1. hexagonal AlY6Sb2 (P-62m, No. 189), 121Sb Mössbauer spectroscopy: r2SCAN+rVV10 δIS (Sb, rel. to InSb) 1.84 mm/s, e²qQ for Sb -0.85 mm/s, Vzz at the Sb nucleus 1.94 ×10²¹ V/m², EFG asymmetry (Sb) 0.00
2. monoclinic Sn3SSeTe (C2/m, No. 12), C2 configuration, 57% heteroatomic pairs: DFT-PBEsol (remark: doubtful: it relaxed to a cell whose proportions differ from the given one's by over 8%) energy difference ΔE with respect to the Imm2 ordered configuration -7.371 meV per atom
3. monoclinic Pd(NO3)2 (palladium dinitrate) (P2_1/c, No. 14), gadolinium replacing palladium: r2SCAN+rVV10 with HSE06 band edges E_ZPL (hole capture, initial charge 0) 1.92 eV
4. orthorhombic germanium(II) sulfide (Pnma, No. 62), aluminum replacing germanium: hybrid DFT (HSE06) (+1/0) level relative to the valence band maximum 0.96 eV, (+1/0) level's depth below the conduction band minimum 0.73 eV, (0/-1) level relative to the valence band maximum 0.96 eV, (0/-1) level's depth below the conduction band minimum 0.73 eV
5. interface between crystalline Ti3Os and a-HfO2, interfacial oxygen 4.5 nm⁻²: r2SCAN with HSE06 band edges (remark: a learned potential made the glass; doubtful) hole barrier height 4.194 eV
6. Ca3Mg7Au4 (C2/m): DFT (r2SCAN) σ_abs/V for a small spherical nanoparticle in water at λ = 400–700 nm 24 μm²/μm³, σ_abs/V for a small spherical nanoparticle in water at λ = 700–1350 nm 2.9 μm²/μm³
7. tetragonal AlRuTa (I4mm, No. 107), cell parameters taken from MoRuAl: DFT (r2SCAN) in-plane ρλ product 12.31 10⁻¹⁶ Ω m², ρλ along the c-axis 13.11 10⁻¹⁶ Ω m²
8. Rb2HPO4 (P21): DFT (r2SCAN) electron density-of-states effective mass 0.49 mₑ, effective density of states at the conduction band edge at 300 K 8.5e+18 per cm³, energy separation to the next conduction band 1.95 eV, hole mass 37 mₑ, density of states effective mass of holes 23 mₑ, effective density of states for holes at T = 300 K 2.8e+21 per cm³
9. orthorhombic GaMgSi (Pnma, No. 62): DFT (r2SCAN) spectral extent of optical hyperbolicity 0.00 eV, mean ε2 over 800–2500 nm (interband only, no Drude term) 47
10. orthorhombic SnCoAs (Pmn2_1, No. 31): DFT (r2SCAN) absolute local spin moment on Co including SOC 0.67 μ_B
11. hexagonal Pu (plutonium) (P6_3/m, No. 176): MACE-MPA-0 (machine-learned potential) cell volume per atom 21.2 Å3/atom; vs experimental value: Pu (P21/m): volume = 20.04 Å³/atom (diffraction)
12. cubic PdPtMn6 (Fm-3m, No. 225): v2-sregTM density of electronic states g(E) within roughly 0.2 eV on either side of the Fermi level 1.087 states/eV per atom, spin polarization ratio near the Fermi energy 12.22 %, maximum local spin moment 0.844 μ_B
13. monoclinic BaNpO2(PO4)·H2O (P2_1/c, No. 14): DFT (r2SCAN) distance between the nearest hydrogen and oxygen atoms 0.97 Å, distance between the nearest phosphorus and oxygen atoms 1.52 Å, distance between the nearest neptunium and oxygen atoms 1.86 Å, distance between the nearest barium and oxygen atoms 2.74 Å
14. triclinic ordered Cs0.5Li0.5NH2SO3 (P-1, No. 2): DFT (r2SCAN) hole effective mass along the a axis 3.7 mₑ, hole effective mass along a direction 13° from [011] 32 mₑ
15. orthorhombic EuH2 (europium dihydride) (Pnma, No. 62), (001) facet, film thickness 3.5 Å: BEEF-vdW net spin moment 2.33 μ_B/atom
16. hexagonal Mo3Mg2O8 (10-10) (P6_3mc, No. 186), terminated by 2 O, with Mg2O2 beneath, from the bulk band edges: r2SCAN+U surface ionization energy 6.41 eV
17. tetragonal Cu2CaO4 (I4_1/a, No. 88): Boltzmann equation in r2SCAN ratio of coherence conductivity κc to total lattice thermal conductivity κL at 300 K (BTE with the r2SCAN functional) 1.96 %, ratio of κL in the most conductive direction to that in the least conductive at 300 K (Boltzmann transport, r²SCAN) 1.33, lowest principal lattice thermal conductivity at 300 K from the phonon Boltzmann equation with r2SCAN force constants 15.01 W/m-K, average phonon broadening relative to mode frequency at 300 K from the BTE with the r2SCAN functional 0.96 %, average κL (r2SCAN, 300 K) 16.67 W/m-K
18. cubic CeO (cerium monoxide) (Fm-3m, No. 225): r2SCAN+U bulk modulus B 132 GPa
19. monoclinic Ti2PaNa2S6 (C2/m, No. 12): DFT (r2SCAN) absolute local spin moment on Pa including SOC 0.41 μ_B, absolute local spin moment on Ti including SOC 0.92 μ_B
20. rhombohedral Cr2MnMgSe6 (R3, No. 146): DFT (r2SCAN) shear modulus 38.7 GPa, Young's modulus of elasticity 98.7 GPa, lateral contraction ratio ν 0.28, ρ_calc 5.28 g/cm3, bulk modulus of elasticity 73.3 GPa, universal anisotropy index A^U 0.20
21. trigonal Sn3Sc9C2 (P-3m1, No. 164): DFT (r2SCAN) distance between the nearest scandium and carbon atoms 2.24 Å, distance between the nearest scandium and tin atoms 3.19 Å
22. tetragonal Hf2BaAs2 (I4/mmm, No. 139): PET-MAD-S 1.6 (machine-learned potential) (remark: without LO-TO splitting) maximum zone-center phonon frequency (no LO-TO splitting) 192 cm^-1
23. orthorhombic KNb3O8 (potassium triniobate) (Cmcm, No. 63), native oxygen interstitial, optimal growth conditions for forming the defect: r2SCAN with HSE06 band edges formation energy E_f of the defect with charge +3 for a Fermi level at the top of the valence band -1.40 eV, formation energy E_f of the defect with charge 0 for a Fermi level at the top of the valence band 1.54 eV, formation energy E_f of the defect with charge -1 for a Fermi level at the top of the valence band 4.94 eV, formation energy E_f of the defect with charge -2 for a Fermi level at the top of the valence band 7.03 eV
24. Sr2Au3Ga5 (Ibam), neutral Sr vacancy, Sr-rich: DFT (r2SCAN) formation energy of the unrelaxed defect 3.64 eV